Within r2SCAN+rVV10, Ba3SrPo4 in Cmmm is found to have a calculated minimum direct band gap with spin-orbit coupling of 1.02 eV. Within r2SCAN+rVV10, WPbO4I in No. 12 is found to have a calculated minimum direct band gap with spin-orbit coupling of 1.31 eV. MgTe in Fm-3m was studied in r2SCAN+rVV10, where its calculated minimum direct band gap with spin-orbit coupling equals 2.67 eV. Measurements on MgTe (F-43m) find a band gap of 3.6 eV. Within r2SCAN+rVV10, NaAuThSe3 in Cmcm is found to have a calculated minimum direct band gap with spin-orbit coupling of 1.60 eV. RbAuS2O8 in No. 2 was studied in DFT-r2SCAN, where its calculated minimum direct band gap with spin-orbit coupling equals 2.41 eV. Within DFT-r2SCAN, CdCa2TeO6 in No. 14 is found to have a calculated minimum direct band gap with spin-orbit coupling of 2.79 eV. When it is measured, the band gap is 3.9 eV (powder, diffuse reflectance). BiYTeO6 in No. 163 was studied in DFT-r2SCAN, where its calculated minimum direct band gap with spin-orbit coupling equals 2.29 eV. Within DFT-r2SCAN, potassium indium double tungstate in No. 164 is found to have a calculated minimum direct band gap with spin-orbit coupling of 5.20 eV. Within r2SCAN+rVV10, Sn2PaIn3Te6 in No. 12 is found to have a calculated minimum direct band gap with spin-orbit coupling of 0.40 eV. Ba2PdPoO6 in Fm-3m was studied in DFT-r2SCAN, where its calculated minimum direct band gap with spin-orbit coupling equals 0.13 eV.